First-principles data

[PBEsol] Cr2Se3 [P-31c], +3% (0001) biaxial strain: DOS near EF (about ±0.4 eV) = 0.341 states/eV per atom, spin polarization near the Fermi level = 82.25 %, maximum site-projected spin moment = 3.005 μB, strain energy = 12.56 meV/atom, mean in-plane stress (negative in compression) = 3.457 GPa; vs experiment: unstrained Cr2Se3 (R-3): ordered moment = 2.6 μB (for Cr, 6.5 K, quoted from the magnetic structure study of Adachi et al.)
[PBEsol] NiRh3Al8 [Pm-3m]: DOS near EF (about ±0.4 eV) = 0.453 states/eV per atom
[r2SCAN] Ni7Zn [Fm-3m], Pt substituting for Ni (next to 12 Ni), 1 in 28: DOS near EF (about ±0.4 eV) = 0.971 states/eV per atom, spin polarization near the Fermi level = -63.97 %, maximum site-projected spin moment = 0.758 μB
[r2SCAN+D3(BJ)] CaCu2Zn2 [I4/mmm]: DOS near EF (about ±0.4 eV) = 0.437 states/eV per atom